Simulation summary

## GaPtZr in P-62c
r2SCAN results
crystallographic density D_x: 11.23 g cm⁻³
signed distance to the hull of all other phases (positive above): -86 meV atom⁻¹
cohesive energy (E_coh): 5.82 eV/atom
DOS at E_F: 0.36 per eV per atom

## Br|Si1Ge3Si1|Cl at +2% strain with 15×10¹² electrons per cm²
VASP (PBE, rigid bands) results
Stark shift of E_g: -25 meV
gate electrode voltage: 1.13 V
capacitive effective thickness: 1.68 nm

## SrThZn4Ge4 in P4/mmm
r2SCAN+rVV10 results
net spin moment: 0.00 Bohr magnetons per atom

## rutile GeO2 in P42/mnm, +4.5% biaxial strain in the (100) plane
GW (G0W0 from PBE) results
calculated E_g (direct): 2.577 eV
expt.: unstrained GeO2 (rutile, P42/mnm): band gap = 4.68 eV

## β-Ga2O3
r2SCAN+rVV10 results
crystallographic density D_x: 5.98 g cm⁻³
cohesive energy (E_coh): 5.07 eV/atom
expt.: density = 5.95 g/cm³ (β), cohesive energy = 4.94 eV per atom (heats of formation)

## CoCrO5As in C2/c
r2SCAN+U results
cell volume per atom: 11.6 Å3/atom

## CdCuZr2 in Fm-3m
PBE results
crystallographic density D_x: 7.52 g cm⁻³
signed distance to the hull of all other phases (positive above): 131 meV atom⁻¹
cohesive energy (E_coh): 4.18 eV/atom
DOS at E_F: 1.49 per eV per atom

## BiSbTe3 in R3m
r2SCAN+rVV10 results
net spin moment: 0.00 Bohr magnetons per atom

## sulvanite-type VCu3Se4
AMSET without the carriers' screening of phonons (r2SCAN's bands fitted to HSE06's, with spin-orbit coupling) results
AMSET carrier mobility at an n-type doping level of 10¹⁹ cm⁻³ and T = 300 K: 13 cm2/V·s
polar optical phonon scattering rate of electrons in the pure crystal at 300 K: 19.2 per ps
polar optical phonon (POP) fraction of intrinsic electron scattering at 300 K: 72 %

## Zr4Cs3Se8 in R3m
PBEsol results
crystallographic density D_x: 5.43 g cm⁻³
DOS at E_F: 0.41 per eV per atom

## IrNiLa2 in Fm-3m
r2SCAN results
E_f: -0.45 eV/atom

## B3 ZnO, external pressure of 1.5 GPa
PBEsol results
a-axis lattice constant: 4.536 Å
crystallographic density D_x: 5.792 g cm⁻³
average nearest-neighbor distance ⟨d_NN⟩: 1.964 Å
shortest Zn–neighbor distance in the first coordination shell: 1.964 Å
distance from zinc to the furthest atom in its first coordination sphere: 1.964 Å
relative volume variation: -0.980 %
expt.: ZnO (zinc blende, F-43m) at ambient pressure: a = 4.463 Å; ZnO (zincite, P63mc) at ambient pressure: density = 5.6 g/cm³ (synthetic)

## ZnSn3O4 in Pmm2, two-dimensional (2D) nanosheet, 2 ML
LDA results
remark: doubtful
CBM depth below vacuum: 3.11 eV

## Be2KAsSe in I4mm
rev-vdW-DF2 results
E_f: -0.65 eV/atom

## GaCl3 in R-3c
PBEsol results
remark: doubtful
average κ_L at 300 K: 2.017 W/(m·K)
κ_L (⊥ c, 300 K): 1.714 W/(m·K)
c-axis κ_lat at 300 K: 2.624 W/(m·K)
directionally averaged lattice thermal conductivity at 300 K without isotope scattering: 2.024 W/(m·K)

## NaBaPO4 in P-3m1
HSE06 results
E_f: -2.68 eV/atom

## Hg2GeSe4 in I-4
a Pourbaix diagram (r2SCAN+rVV10, with tabulated energies of ions and oxides) results
maximum fraction of atoms other than O and H dissolved or released as gas at pH 1 between −0.7 and 0.7 V: 71 %
PBR based on oxygen-containing solid products at the largest decomposition driving force (pH 1, −0.7 to 0.7 V): 0.0
largest thermodynamic driving force for aqueous decomposition at pH 1 over the −0.7 to 0.7 V potential window: 0.85 eV/atom

## γ-Ga
PBE results
E_f: 0.02 eV/atom

## AlReSi in Pnma
r2SCAN results
E_f: -0.48 eV/atom

## AlTlO2 in R32
r2SCAN results
crystallographic density D_x: 7.36 g cm⁻³
signed distance to the hull of all other phases (positive above): -13 meV atom⁻¹
cohesive energy (E_coh): 5.17 eV/atom

## Tl2P2S6 in Immm
optB86b-vdW results
calculated smallest direct band-gap energy E_g,dir: 1.56 eV

## ordered W0.5Mo0.5S1.5Se0.5 in P3m1, (0001)-plane biaxial strain: -2.25%, cell clamped out of plane
GFN1-xTB (tight binding) results
remark: doubtful: it relaxed to a cell whose proportions differ from the given one's by over 8%
strain energy per atom: 12.10 meV atom⁻¹
average in-plane stress (tensile positive): -5.087 GPa

## Ni3BaAs3 in Pm-3n
PBE results
cell volume per atom: 20.1 Å3/atom

## Cs2Na3C2N7 in Fmmm, temperature: 300
PET-MAD, anharmonic (SCPH), at 300 K, on a structure that the potential relaxed and DFT didn't results
equilibrium volume at 300 K (SCPH, MLIP): 16.86 Å3/atom

## rock-salt SrTe
PBE results
hole eff. mass (directional harmonic avg.): 0.352 m0

## SnLa in Cmcm
PBEsol results
ρ_el-ph (T = 300 K, lowest-resistivity direction): 28.25 uOhm cm
ratio of the resistivity along the least conductive direction to that along the most conductive: 5.30
square-wire resistivity ρ (w = 8 nm, T = 300 K): 38.5 uOhm cm

## NiTeO4 in P21/c, transition: Néel
r2SCAN+U fit to orders results
molecular-field Néel point (fit to ordered spin states): 65 K
Curie-Weiss temperature from energy mapping: -61 K
magnon bandwidth W from a fit to the energies of magnetic configurations: 18 meV
spin-wave velocity (total-energy mapping): 7.9 km/s

## Mg3Ir2H6 in P-3m1
r2SCAN results
cell volume per atom: 9.2 Å3/atom

## Ti2ZrB6 in R-3m
HSE06 results
calculated E_gap: 0.00 eV

## Be2GeSe4 in I-4
r2SCAN+rVV10, with polar phonons by Feynman's polaron results
electron large-polaron effective mass: 0.443 m0

## CuLuBaSe3 in Cmcm
HSE06 results
calculated E_gap: 1.74 eV

## W3TiCs2O12 in Cm
HSE06 results
net spin moment: 0.00 Bohr magnetons per atom